{"compound": "3R-AgInO2", "system": "+4.5% (0001) biaxial strain", "experimental value": "unstrained AgInO2 (R-3m): volume 14.63 Å³/atom (diffraction)", "method": "vdW-DF-cx", "cell volume per atom [Å^3/atom]": 16.0}
{"compound": "scheelite HfGeO4", "method": "r2SCAN", "effective mass of electrons [m0]": 0.89}
{"compound": "In", "space_group": "I4/mmm", "system": "+1.5% shear, axes [001] and [100]", "experimental value": "unstrained In (I4/mmm): plasma energy 10.9 eV (unrestricted Drude plus two-Lorentz fit)", "method": "r2SCAN", "remark": "doubtful: the k-mesh, or the interpolation on it, may be too coarse", "free-carrier plasma energy averaged over all directions [eV]": 10.87, "directionally averaged resistivity–mean free path product [10⁻¹⁶ Ω m²]": 7.098}
{"compound": "Al2Se3", "space_group": "Cc", "experimental value": "volume 24.63 Å³/atom (diffraction)", "method": "PBE", "cell volume per atom [Å^3/atom]": 26.1}